Calculated properties

scandium trifluoride (Cmmm) / r²SCAN+rVV10 / volume 18.7 Å³ per atom [measured: ScF3 (Pm-3m): volume 16.15 Å³/atom (300 K, diffraction)]
face-centered cubic platinum, +3% [110] uniaxial strain / GGA-PBEsol / resistivity at 300 K 8.2 μΩ cm [measured: unstrained Pt (fcc, Fm-3m): resistivity 11 μΩ cm (293 K)]